First-principles data

Crystal & Space group & System & Theory & Result & lab value \\
\hline
Cs$_{2}$Te$_{2}$ & #65 & temperature: 300 & self-consistent phonons (a learned potential corrected by r²SCAN+rVV10, on DFT's structure as the potential relaxed it when warm) & lowest static frequency in the superlattice at 300 K by SCPH in a potential corrected to r2SCAN 20 cm⁻¹; static frequency of the softest mode that doubles the cell at 300 K by SCPH in a potential corrected to r2SCAN 25 cm⁻¹; static frequency of the lowest optical mode at Γ at 300 K by SCPH in a potential corrected to r2SCAN 40 cm⁻¹; anharmonicity σ at 300 K by SCPH in a potential corrected to r2SCAN+rVV10 0.28; vibrational free energy at 300 K by SCPH in a potential corrected to r2SCAN -96.7 meV per atom; vibrational entropy at 300 K by SCPH in a potential corrected to r2SCAN 226.4 J/(mol K) & - \\
CaCl$_{2}$ (calcium chloride) & #225 & - & LDA & lowest optical phonon at the zone centre (negative if imaginary) 176.2 cm⁻¹; mean linear thermal expansion coefficient at 300 K 21.88 10⁻⁶/K; mean Grüneisen parameter at 300 K 1.946; heat capacity at constant pressure at 300 K 73.56 J/(mol K); entropy at 298.15 K 100.95 J/(mol K) & CaCl2 (Pnnm): linear thermal expansion coefficient 22.3 10⁻⁶/K (300 to 463 K), heat capacity 72.59 J/(mol K), standard entropy 108.4 J/(mol K) (298.15 K, evaluated compilation) \\
zinc-blende ZnO & - & at 1.5 GPa & PBEsol & mean linear thermal expansion coefficient at 300 K 2.547 10⁻⁶/K; mean Grüneisen parameter at 300 K 0.414; heat capacity at constant pressure at 300 K 39.94 J/(mol K); entropy at 298.15 K 45.12 J/(mol K) & ZnO (P63mc) at ambient pressure: Grüneisen parameter 0.81, standard entropy 44 J/(mol K) (298 K); ZnO (hexagonal, P63mc) at ambient pressure: linear thermal expansion coefficient 6.77 10⁻⁶/K (298 to 1273 K); ZnO (wurtzite, P63mc) at ambient pressure: heat capacity 40.2 J/(mol K) (298 K) \\
Ca3CoScO6 & R-3c & - & r²SCAN, harmonic, at constant volume & harmonic heat capacity at 298 K by r2SCAN 213 J/(mol K) & - \\
LaIBr$_{2}$ & #11 & - & a learned potential, harmonic, at constant volume, on a structure that the potential relaxed and DFT didn't & harmonic heat capacity at 298 K by a learned potential 97.6 J/(mol K) & - \\
AlB2-type niobium diboride (NbB2) & - & - & PET-OMAD-S (machine-learned potential) & mean linear thermal expansion coefficient at 300 K 7.692 10⁻⁶/K; mean Grüneisen parameter at 300 K 1.907; heat capacity at constant pressure at 300 K 50.61 J/(mol K); entropy at 298.15 K 40.86 J/(mol K) & linear thermal expansion coefficient 8 10⁻⁶/K, heat capacity 48 J/(mol K) (hexagonal), standard entropy 38.1 J/(mol K) (298.15 K, low-temperature heat capacity) \\
La$_{2}$MgNiO$_{6}$ & #148 & element: Ni & PBEsol, harmonic & ratio of the lowest phonon gap's upper edge to its lower (1 if there is no gap) by PBEsol 1.17; zero-point energy by PBEsol 62.9 meV per atom; vibrational entropy at 298 K by PBEsol 204 J/(mol K); harmonic heat capacity at 298 K by PBEsol 195 J/(mol K); mean frequency of Ni's vibrations by PBEsol 369 cm⁻¹; root-mean-square displacement of Ni along one axis at 298 K by PBEsol 0.060 Å & - \\
LiGaS$_{2}$ (lithium thiogallate) & #122 & - & PBEsol & lowest optical phonon at the zone centre (negative if imaginary) 111.4 cm⁻¹; mean electronic relative permittivity 5.018; mean linear thermal expansion coefficient at 300 K 8.998 10⁻⁶/K; mean Grüneisen parameter at 300 K 0.698; heat capacity at constant pressure at 300 K 87.00 J/(mol K); entropy at 298.15 K 103.00 J/(mol K) & LiGaS2 (Pna21): linear thermal expansion coefficient 18.9 10⁻⁶/K (along b, 303 to 723 K, high-temperature powder X-ray diffraction), heat capacity 90.08 J/(mol K) (300 K, DSC) \\
Li6NiCo2O6F3 & P-1 & - & harmonic phonons (r²SCAN+U, with PBEsol+U's Born charges) & vibrational entropy at 298 K by r2SCAN+U 265 J/(mol K); lowest phonon among the waves that double the cell (negative if imaginary) by r2SCAN+U 66 cm⁻¹; ratio of the lowest phonon gap's upper edge to its lower (1 if there is no gap) by r2SCAN+U 1; highest phonon at Γ without the LO shift by r2SCAN+U 661 cm⁻¹; most imaginary phonon (negative, or 0 if there is none) by r2SCAN+U 0 cm⁻¹; lowest optical phonon at Γ (negative if imaginary) by r2SCAN+U 140 cm⁻¹ & - \\
CsVO$_{2}$F$_{2}$ & #38 & - & PET-MAD, harmonic (on a structure that the potential relaxed and DFT didn't) & ratio of the lowest phonon gap's upper edge to its lower (1 if there is no gap) by a learned potential 1.04; zero-point energy by a learned potential 59.8 meV per atom; vibrational entropy at 298 K by a learned potential 159.0 J/(mol K); harmonic heat capacity at 298 K by a learned potential 118.8 J/(mol K) & - \\
Cs$_{2}$BaOsO$_{6}$ & #225 & - & PET-MAD, harmonic (on a structure that the potential relaxed and DFT didn't) & ratio of the lowest phonon gap's upper edge to its lower (1 if there is no gap) by a learned potential 1.58; zero-point energy by a learned potential 50.2 meV per atom; vibrational entropy at 298 K by a learned potential 299 J/(mol K); harmonic heat capacity at 298 K by a learned potential 207 J/(mol K); frequency of the octahedra's tilt (negative if imaginary) by a learned potential 107 cm⁻¹ & - \\
K$_{4}$Na$_{5}$Li$_{3}$S$_{6}$O$_{24}$ & #143 & - & a learned potential, harmonic, on a structure that the potential relaxed and DFT didn't & ratio of the lowest phonon gap's upper edge to its lower (1 if there is no gap) by a learned potential 1.22; zero-point energy by a learned potential 81.5 meV per atom; vibrational entropy at 298 K by a learned potential 924 J/(mol K) & - \\
calcite-type FeBO3 & R-3c & - & harmonic phonons (r²SCAN+U, with PBE+U's Born charges) & vibrational entropy at 298 K by r2SCAN+U 64.0 J/(mol K); lowest phonon among the waves that double the cell (negative if imaginary) by r2SCAN+U 148 cm⁻¹; ratio of the lowest phonon gap's upper edge to its lower (1 if there is no gap) by r2SCAN+U 1.21; highest phonon at Γ without the LO shift by r2SCAN+U 1228 cm⁻¹; most imaginary phonon (negative, or 0 if there is none) by r2SCAN+U 0 cm⁻¹; lowest optical phonon at Γ (negative if imaginary) by r2SCAN+U 222 cm⁻¹ & - \\
NbVN2 & P-6m2 & - & PET-OMAD-S (machine-learned potential) & lowest optical phonon at the zone centre (negative if imaginary) 243.2 cm⁻¹; mean linear thermal expansion coefficient at 300 K 5.301 10⁻⁶/K; thermal expansion coefficient across the c axis at 300 K 4.880 10⁻⁶/K; thermal expansion coefficient along the c axis at 300 K 6.143 10⁻⁶/K; mean Grüneisen parameter at 300 K 1.545; heat capacity at constant pressure at 300 K 72.40 J/(mol K) & - \\
MoNiB$_{2}$ & #62 & - & PBEsol, quasi-harmonic to first order, at constant pressure, with the electrons' part, if any & heat capacity at constant pressure at 300 K by PBEsol 74.4 J/(mol K) & - \\
ScAl2In & P4/mmm & - & PET-OMAD-S (machine-learned potential) & mean linear thermal expansion coefficient at 300 K 17.15 10⁻⁶/K; mean Grüneisen parameter at 300 K 1.910; heat capacity at constant pressure at 300 K 95.24 J/(mol K); entropy at 298.15 K 119.32 J/(mol K) & - \\